Computed values

With HSE06, we obtain for BaSr3Co2Pd2N2 (Fmmm, orthorhombic) (+0.5% biaxial strain in the (010) plane) a computed band gap of 0.0 eV. With HSE06@PBE, we obtain for Ca2AsI (P3m1, trigonal) a computed band gap of 2.8 eV. Calculations on C20H10CoN12 (P-1, triclinic) with r2SCAN+rVV10 yield a computed band gap of 1.4 eV. With HSE06, we obtain for Ni4Ru5Cu (P4/mmm, tetragonal) a computed band gap of 0.0 eV. Calculations on Sn2SeS3 (R-3m) (+2.4% biaxial strain in the (0001) plane) with r²SCAN yield a computed band gap of 1.0 eV. Calculations on KIn2UCl8 (P2/m, monoclinic) with HSE06 yield a computed band gap of 1.1 eV. With HSE06, we obtain for B2AsP (I-42d) a computed band gap of 1.9 eV. Calculations on a NbW4Mo(100) slab (C2/m, monoclinic) (3.9 Å film) with HSE06 yield a computed band gap of 0.0 eV. With HSE06, we obtain for SrTeO3 (P21/c) a computed band gap of 5.0 eV. With HSE06, we obtain for KCdICl2 (Cmcm, orthorhombic) a computed band gap of 3.7 eV. With GW (G₀W₀@r2SCAN), we obtain for Ga3Al2BP6 (P3m1, trigonal) a computed band gap of 1.6 eV. With HSE06, we obtain for LiMgRhH6 (P-43m, cubic) a computed band gap of 3.9 eV. With r2SCAN+rVV10, we obtain for C24H20Cl2O2 (P-1) a computed band gap of 2.6 eV. With HSE06, we obtain for Mg2AuGaSe4 (I-42m, tetragonal) a computed band gap of 1.9 eV. With r²SCAN, we obtain for Rh2ZnGa (Fm-3m) a computed band gap of 0.0 eV. Calculations on Sr2Cu3O4I2 (I4/mmm, tetragonal) with r2SCAN+U yield a computed band gap of 0.7 eV. Calculations on TlLa2NpO8 (P2/m, monoclinic) with HSE06 yield a computed band gap of 2.6 eV. Calculations on TlLiMg3O4 (Cm) with DD-r2SCANH+SOC yield a computed band gap of 4.7 eV. With HSE06, we obtain for C3H10NO3P (P21, monoclinic) a computed band gap of 7.5 eV. With HSE06, we obtain for KBrCl2 (R-3m, rhombohedral) a computed band gap of 3.8 eV. With WC, we obtain for TaMoW2Co8 (P3m1, trigonal) a computed band gap of 0.0 eV. With HSE06, we obtain for K2Tl2MnO6 (C2/m) a computed band gap of 2.6 eV. Calculations on Cd5Te4Se (R3m, rhombohedral) with G0W0 with spin-orbit coupling yield a computed band gap of 1.2 eV. Experimentally, Cd5Te4Se (alloy, F-43m) has a band gap of 1.43 eV (photoluminescence). Calculations on SrTiO3 (P21/m, monoclinic) with GW (G₀W₀@r2SCAN) yield a computed band gap of 6.3 eV. Experimentally, SrTiO3 (Pm-3m) has a band gap of 3.2 eV (298 K). Calculations on Ir2OS3 (R3m) with r2SCAN+rVV10 yield a computed band gap of 0.6 eV. Calculations on Sc2Si5Sb3 (Cm, monoclinic) with r2SCAN+rVV10 yield a computed band gap of 0.0 eV. Calculations on In6Sb3Te2Se (C2/m, monoclinic) with TM yield a computed band gap of 0.0 eV. With r²SCAN, we obtain for Ba2Pt4Ga3Sb (P-4m2, tetragonal) a computed band gap of 0.0 eV. Calculations on Al2PN (P4/mmm, tetragonal) with HISS yield a computed band gap of 0.0 eV. Calculations on Cr2Te2BrI (Pmm2, orthorhombic) (spins alternating (010) planes) with MS0 yield a computed band gap of 0.0 eV. With HSE06, we obtain for BaIn2Te4 (I4/m, tetragonal) a computed band gap of 1.6 eV. With HSE06, we obtain for La3Cu3Bi4 (I-43d, cubic) (+1% uniaxial strain along [110]) a computed band gap of 0.5 eV.